trigonal Cr1 Ga3 Te6 in P-31m, No. 162 by r2SCAN+rVV10 (remark: the magnetic order is undecided) → net spin moment 0.0 μB per atom
Zr3PtB3 in P1 by DFT-r2SCAN (remark: the magnetic order is undecided) → net spin moment 0.0 μB per atom
orthorhombic Be1 Zr1 in Cmcm, No. 63 by DFT-r2SCAN → net spin moment 0.0 μB per atom
rhombohedral Ba1 Bi3 O6 in R-3, No. 148 by r2SCAN+rVV10 (remark: the magnetic order is undecided) → net spin moment 0.1 μB per atom
orthorhombic Fe1 O1 Te1 in Cmmm, No. 65 by DFT-r2SCAN → net spin moment 0.0 μB per atom
Y8Si7O25(SO3) in Cm by r2SCAN0 → net spin moment 0.0 μB per atom
cubic Co1 Mn2 Sn1 in F-43m, No. 216, +2.4% uniaxial strain along [111] by DFT-r2SCAN → net spin moment 2.2 μB per atom [measured: unstrained Co1 Mn2 Sn1 (F-43m): saturation moment per atom = 0.745 μB (polycrystal, 5 K, SQUID)]
tetragonal Cu4 Sc5 Zr1 in P4/mmm, No. 123 by DFT-r2SCAN (remark: the magnetic order is undecided) → net spin moment 0.0 μB per atom
rhombohedral Lu2 Mn3 Si1 in R-3m, No. 166 by DFT-r2SCAN → net spin moment 0.0 μB per atom
UAm6O12 in R-3 by DFT-r2SCAN → net spin moment 1.9 μB per atom
tetragonal Ga1 Ge4 Ni15 in P4/mmm, No. 123 by DFT-r2SCAN → net spin moment 0.1 μB per atom
monoclinic Br6 Cs1 Cu1 Rh1 in C2, No. 5 by r2SCAN+rVV10 → net spin moment 0.1 μB per atom
tetragonal C1 Co2 Mn2 in P4/mmm, No. 123 by DFT-r2SCAN → net spin moment 0.9 μB per atom
hexagonal Sn1 Te2 Ti6 in P-62m, No. 189 by PBEsol+SOC → net spin moment 0.1 μB per atom
NbI2 in I-4m2 by optB86b-vdW → net spin moment 0.0 μB per atom
Rh2Co3Ni in C2/m, +2% uniaxial strain along [001], other dimensions held by TM → net spin moment 1.3 μB per atom
V3Co5 in Cmmm by DFT-r2SCAN → net spin moment 1.1 μB per atom
cubic Co7 Ru1 in Fm-3m, No. 225 by DFT-r2SCAN → net spin moment 1.8 μB per atom
monoclinic Au6 Pd1 Ti1 in C2/m, No. 12 by DFT-r2SCAN → net spin moment 0.1 μB per atom
rhombohedral Cr1 N4 Ta2 Ti1 in R3m, No. 160 by DFT-PBEsol → net spin moment 0.2 μB per atom
triclinic CuWO4 in P-1, No. 2, (110) slab, 6.9 Å film by DFT-r2SCAN (remark: not the ground state) → net spin moment 0.2 μB per atom
rhombohedral Mn3 Na4 Nb1 S8 in R-3m, No. 166 by DFT-r2SCAN → net spin moment 0.9 μB per atom
monoclinic Ga1 Te4 V2 in C2/m, No. 12 by r2SCAN+rVV10 → net spin moment 0.0 μB per atom
monoclinic Ge2 Na3 Np1 Te6 in C2/m, No. 12 by r2SCAN+rVV10 → net spin moment 0.2 μB per atom
rhombohedral Ge3 Mn2 S2 Se3 in R3m, No. 160, at 0.5 GPa by mTASK → net spin moment 1.0 μB per atom
orthorhombic Cl3 Cs2 Li1 in Pnma, No. 62 by r2SCAN0 → net spin moment 0.0 μB per atom
monoclinic Ag12 Mg5 Pd1 Se24 Si6 in C2, No. 5 by HSEsol → net spin moment 0.0 μB per atom
tetragonal Cs1 K2 Mn1 Se4 in I-42m, No. 121, spins parallel by DFT-PBEsol → net spin moment 0.2 μB per atom
monoclinic As1 Te5 Ti4 in C2/m, No. 12 by DFT-r2SCAN → net spin moment 0.0 μB per atom
monoclinic Mn1 Pu2 Te6 Tl3 in C2/m, No. 12 by r2SCAN+rVV10 → net spin moment 1.2 μB per atom
monoclinic La2 Mg1 O6 Tc1 in C2/m, No. 12 by DFT-r2SCAN → net spin moment 0.0 μB per atom
CoGeO3 in C2/c, (001) surface, 4.9 Å film by DFT-HSE06 → net spin moment 0.6 μB per atom